Laboratory data

[lab-measured] InGaO3 (P63/mmc, 10 atoms per cell, diffraction): cell volume = 114 Å³
[lab-measured] TiB2 (C32, P6/mmm, 3 atoms per cell): cell volume = 25 Å³